crystal & space group & case & functional & remark & result & experiment \\
\hline
In$_4$Ti$_5$ & - & (110)-cut slab, about 7 Å thick, with Sn for the outermost In & SCAN+rVV10 & - & density of states within about 0.2 eV of the Fermi energy 1.023 states/eV per atom & - \\
In$_2$Mg$_2$Se$_5$ & P$\bar{3}$m1, no. 164 & - & r²SCAN and r²SCAN+rVV10 & - & ε$_{inf}$ 6.30; ε$_{ionic}$ 5.69; refractive index n 2.51; birefringence magnitude 0.086; sub-bandgap reflectance 0.185; electronic polarizability volume 35.1 Å³ per formula unit & - \\
KPb2InBr6 & R3 & - & r²SCAN+rVV10 shifted to the HSE06 gap & - & lowest photon energy with direct absorption coefficient α$_{dir}$ ≥ 1 μm⁻¹ 3.39 eV; computed absorption edge offset above E$_g$ 0.12 eV; lowest photon energy with direct absorption coefficient α$_{dir}$ ≥ 10 μm⁻¹ 3.55 eV; absorption coefficient at 589 nm from direct transitions 0.00 per μm; ideal PCE at 0.5 μm absorber thickness (direct transitions only) 1.6 % & - \\
Rb2Sn2BiAs & P3m1 & - & r²SCAN+rVV10 shifted to the HSE06 gap & - & computed absorption edge offset above E$_g$ 0.17 eV; lowest photon energy with direct absorption coefficient α$_{dir}$ ≥ 10 μm⁻¹ 1.66 eV; absorption coefficient at 589 nm from direct transitions 25 per μm; ideal PCE at 0.5 μm absorber thickness (direct transitions only) 3.5 % & - \\
La2NiTe & R-3m & - & r²SCAN+rVV10 & - & Fermi-level DOS projected onto La 5d orbitals (per eV per La atom) 0.48; Fermi-level DOS projected onto La 4f orbitals (per eV per La atom) 0.051; Fermi-level DOS projected onto Ni 3d orbitals (per eV per Ni atom) 0.072; Fermi-level DOS projected onto Te 5s orbitals (per eV per Te atom) 0.009; Fermi-level DOS projected onto Te 5p orbitals (per eV per Te atom) 0.068 & - \\
FeZr$_4$ & I4/m, no. 87 & - & r²SCAN & - & nearest-neighbour Zr–Fe distance 2.78 angstrom & - \\
GaCo$_6$Cr & Fm$\bar{3}$m, no. 225 & - & r²SCAN & - & max. atomic moment 3.04 Bohr magnetons; J$_s$ 0.69 T; absolute DOS spin polarization at E$_F$ 79 %; min(E$_{non}$-FM) − E$_{FM}$ -37.9 meV per magnetic atom & - \\
SnZnCu$_2$S$_4$ & I$\bar{4}$, no. 82 & +1.2% biaxial strain in the (001) plane & r²SCAN & without LO-TO splitting & highest Γ-point phonon frequency 339 cm-1 & unstrained SnZnCu2S4 (I-4): highest zone-centre phonon 352 cm⁻¹ (single crystal, polarised Raman scattering) \\
cubic MgAg(110)/cubic GaP(110) interface & - & - & r²SCAN+rVV10 & - & shortest distance across the interface 2.57 angstrom; interface dipole -0.61 eV & - \\
Pt$_3$Rb$_2$S$_4$ & Fmmm, no. 69 & phosphorus at the sulfur position & r²SCAN+rVV10 with HSE06 band edges & - & ZPL position for electron capture by a center of charge 0 1.45 eV; lattice reorganization energy λ (e⁻ capture, initial q = 0) 0.32 eV; ⟨ħω⟩ (e⁻ capture, initial q = 0) 15 meV; lower bound on the HR factor for electron capture at charge 0 21.1; classical barrier for nonradiative electron capture in the 0 charge state 0.99 eV; vertical emission energy for radiative electron capture by the 0 state 1.13 eV & - \\
ZrHf$_2$PbO$_7$ & P2$_1$/m, no. 11 & - & SevenNet-l3i5+D3(BJ) (machine-learned potential) & - & mean atomic volume 14.7 Å^3/atom & - \\
Y2AuZnSi2 & P-6m2 & - & AM05+U+SOC & - & density of states within about 0.2 eV of the Fermi energy 0.621 states/eV per atom & - \\
xenotime TbPO$_4$(110)/cubic Si(111) interface, coincidence cell 2 & - & - & r²SCAN+rVV10 & - & shortest distance across the interface 1.83 angstrom & - \\
CdBeSe$_2$ & I$\bar{4}$2d, no. 122 & - & r²SCAN & - & conduction-band effective mass 0.18 m_e & - \\
Al$_2$AgCr & P4/mmm, no. 123 & - & r²SCAN & - & elastic stiffness C11 214 GPa; elastic stiffness C12 66.9 GPa; elastic stiffness C13 89.3 GPa; elastic stiffness C33 130 GPa; elastic stiffness C44 77.0 GPa; elastic stiffness C66 95.1 GPa & - \\
ScY$_3$S$_4$ & Cmmm, no. 65 & - & r²SCAN & - & unscreened Drude ħω_p 6.28 eV; first (lowest) plasmon energy 2.98 eV; width of the transparent region above the plasmon frequency 0.00 eV; quasi-static Q$_{LSPR}$ (−ε$_1$/ε$_2$) at 633 nm 3.9; solar absorptance at zero transmittance 22 %; daylight transmission at 10 nm thickness 78 % & - \\